First-principles data

La4FeGa3O12 in P-1, at 300 K | r²SCAN+U | cubic forces at classical thermal displacements percent of harmonic 14 | four phonon percent of heat carrying phonons scattering 8 | tunnelling percent of conductivity 14
trigonal lithium hexafluorozirconate, electron transport | HSE06 + spin-orbit coupling (remark: The electrons are so heavy that they may hop rather than move in bands, which the calculation assumes) | Seebeck coefficient at 900 K (doping 1e+18 per cm³) -913 μV/K | Seebeck coefficient at 900 K (doping 1e+19 per cm³) -715 μV/K | Seebeck coefficient at 900 K (doping 1e+20 per cm³) -517 μV/K | Seebeck coefficient at 900 K (doping 1e+21 per cm³) -318 μV/K
CuGaClBr3 in P1 | HSE06 | mean electron mass 0.44 m_e
ordered SnS0.5Se1.5 in Pmn2_1 | GGA-PBEsol (remark: doubtful: it includes the strain energy of another functional's geometry) | energy of formation -0.36 eV/atom
Cs3La2NpSe6 in C2/m | r²SCAN+rVV10 | sizes of spin moments (with spin-orbit coupling, Np) 3.61 μB
Co5Pt4 in I4/mmm | r²SCAN | volume 13.1 Å³/atom
indium phosphide, vacancy on the P sublattice neighboring Be incorporated on the In sublattice | HSE06 | binding energy (positive if they attract) (Fermi level at the valence band's top) 1.25 eV | binding energy (positive if they attract) (Fermi level at mid-gap) 0.72 eV | binding energy (positive if they attract) (Fermi level at the conduction band's bottom) 0.18 eV | binding energy (positive if they attract) (between neutral defects) 1.94 eV
cubic NbN(100)/orthorhombic PrScO3(100) | r²SCAN+rVV10 (remark: this method failed a lab check: work of separation) | work of separation 2.09 J/m²
Cu6ZnO8 in Fm-3m | r²SCAN | log moment slope with log volume 0.63 | hydrostatic bulk modulus 152 GPa
Y3Ga2 in I4/mcm | r²SCAN | electrons per atom (filled shells, Y 4d) 1.9 | band centre from the Fermi level (filled shells, Y 4d) -1.53 eV | electrons per atom (filled shells, Ga 4s) 1.2 | band centre from the Fermi level (filled shells, Ga 4s) -6.05 eV | electrons per atom (filled shells, Ga 4p) 2.5 | band centre from the Fermi level (filled shells, Ga 4p) -1.45 eV
BiCuRuS4 in P2_1 | HSE06+D3 | calculated band gap 1.18 eV
YWB4 in Pbam, electron transport | HSE06 + spin-orbit coupling | Seebeck coefficient at 900 K (doping 1e+18 per cm³) -61 μV/K | Seebeck coefficient at 900 K (doping 1e+19 per cm³) -150 μV/K | Seebeck coefficient at 900 K (doping 1e+20 per cm³) -293 μV/K | Seebeck coefficient at 900 K (doping 1e+21 per cm³) -129 μV/K
ordered Ba0.5Sr0.5Ca2Ru4Si4 in P4mm | r²SCAN | calculated band gap 0.00 eV
Zr2TiAu in Ama2 | r²SCAN | states at the Fermi level 0.90 per eV per atom
Mn3SiS2F6 in C2, at a temperature of 300 K | r²SCAN+U | frequency below which heat is carried in 100 nm grains (50%) 68 cm-1 | frequency below which heat is carried in 100 nm grains (90%) 297 cm-1
ordered Rb0.5Na0.5OsO4 in C2/m | r²SCAN shifted to the HSE06 gap | calculated onset above band gap 0.00 eV | onset of direct absorption at 10 per μm 2.54 eV | direct absorption at 589 nm 5.2 per μm | efficiency of an ideal solar cell 0.5 μm thick by direct absorption 21.6 %
yttrium orthovanadate in Cmcm, Cl incorporated on the O sublattice, at (0, 0.26, 0.06), Wyckoff 8f | r²SCAN with HSE06 band edges (remark: further charges may be stable) | transition level above valence band (+1/0) 3.38 eV | transition level below conduction band (+1/0) 1.50 eV
cubic Li(110)/hexagonal MoN(11-20), coincidence cell 4 | r²SCAN+rVV10 | work of separation 2.47 J/m² | shortest distance across 1.94 Å | contact potential -0.855 eV
Sr2InTaO6 in I4/m | r²SCAN | volume 13.4 Å³/atom; vs measured: volume = 13.68 Å³/atom (diffraction)
Co(0001)/1L-α-In2Se3 (tetrahedral In down) junction | r²SCAN+rVV10 (remark: the sheet didn't stay whole) | unrelaxed work of separation 2.12 J/m² | spacing 2.09 Å | work function of the contact 5.13 eV | change of vacuum level on adding the sheet 0.133 eV
Ca2Ni3AuGe4 in P-4m2 | r²SCAN | interband ε2 (3 eV) 7.1 | interband ε2 (5 eV) 7.5
(101)-oriented Ca2MgNi2 surface in Immm, outermost layer Ca, subsurface 2 Ni | r²SCAN | work function 2.44 eV
ordered LaCoSn0.5Si0.5 in P4mm | r²SCAN | bulk modulus 59 GPa
LaRu3Si2 in P6/mmm | r²SCAN | mean interband ε2 from 800 to 2500 nm 26